Task: estimate the DFT (r2SCAN) result for orthorhombic Cu1 P2 in Pna2₁.
Answer: volume 17.7 Å³ per atom
Measurements on Cu1 P2 (P21/c) find a volume of 16.14 Å³/atom (diffraction).

Task: estimate the PET-OMat-S (machine-learned potential) result for hexagonal Au1 P2 Zr6 in P6̄2m.
Answer: elastic constant C44 56.24 GPa, Poisson's ratio (Hill average) 0.338, longitudinal speed of sound in a polycrystal 4.985 km/s, transverse speed of sound in a polycrystal 2.464 km/s and elastic Debye temperature 304.7 K

Task: estimate the r2SCANh result for Mg4Pb4TeS3Se4 in P1.
Answer: calculated band gap 1.50 eV

Task: estimate the DFT (r2SCAN) result for orthorhombic Ca4 Cu3 Ga1 in Pmc2₁.
Answer: density 3.57 g/cm³, energy above competing phases 21 meV/atom, cohesive energy 3.06 eV/atom and states at Fermi level 0.62 per eV per atom

Task: estimate the DFT (r2SCAN) result for orthorhombic Cu1 Ga4 Ru3 in Pmmm.
Answer: interband ε2 (0.5 eV) 21, interband ε2 (0.75 eV) 25, interband ε2 (1 eV) 23, interband ε2 (1.25 eV) 25, interband ε2 (1.5 eV) 25 and interband ε2 (2 eV) 18

Task: estimate the hybrid DFT (HSE06) result for orthorhombic Cl1 O4 Y3 in Cmcm.
Answer: electronic permittivity 3.42, refractive index 1.85, birefringence 0.025, reflectance below the gap 0.089 and electronic polarisability 14.4 Å³ per formula unit

Task: estimate the DFT (r2SCAN) result for orthorhombic Ge2 Mg2 Ni1 Pd1 in Ibam.
Answer: volume 16.6 Å³ per atom

Task: estimate the DFT (r2SCAN) result for orthorhombic Cu5 Ge3 La2 in Ibam.
Answer: electrons per atom (filled shells, Ge 4s) 1.5, band centre from the Fermi level (filled shells, Ge 4s) -8.64 eV, electrons per atom (filled shells, Ge 4p) 3.3 and band centre from the Fermi level (filled shells, Ge 4p) -2.82 eV

Task: estimate the DFT (r2SCAN) result for cubic Co1 Mg1 Ru1 Ta1 in F4̄3m.
Answer: sizes of spin moments (with spin-orbit coupling, Co) 0.76 μB

Q: What does r2SCAN with HSE06 band edges give for a VB₂/c-BN(110) stack (remark: this method failed its lab check)?
A: The electron barrier is 3.11 eV and the hole barrier is 2.68 eV.

Q: What does r2SCAN + spin-orbit coupling give for hexagonal Sc1 Ti2 Zr3 in P6̄2m?
A: The orbital moments (spins along c, Ti) is -0.010 μB.

Task: estimate the PBEsol+DMFT at 600 K with a fixed double counting, paramagnetic result for tetragonal Co1 Gd2 Ge4 Os3 in P4̄m2.
Answer: paramagnet's gap by DMFT 0.0 eV, mass enhancement by DMFT 1.06, electronic heat capacity coefficient γ by DMFT, per formula unit 13.7 mJ/(mol K²), instantaneous local moment by DMFT 1.407 μB and lasting local moment by DMFT 0.10 μB

Q: What does hybrid DFT (HSE06) give for Rb3P6N11 in P4132?
A: The electronic permittivity is 3.24, the refractive index is 1.80, the birefringence is 0.000, the reflectance below the gap is 0.082 and the electronic polarisability is 29.8 Å³ per formula unit.

Q: What does DFT (r2SCAN) give for monoclinic Cs1 O8 V3 in P2₁/m (600 K)?
A: The frequency below which heat is carried (50%) is 51 cm-1 and the frequency below which heat is carried (90%) is 558 cm-1.

Q: What does hybrid DFT (HSE06) give for monoclinic F9 Fr1 Ti3 in C2/m?
A: The calculated gap of one spin is 8.96 eV.

Q: What does r2SCAN+U give for monoclinic Cr1 O4 Re1 in C2/m?
A: The mean phonon frequency (Cr) is 325 cm-1, the mean phonon frequency (Re) is 199 cm-1 and the mean phonon frequency (O) is 498 cm-1.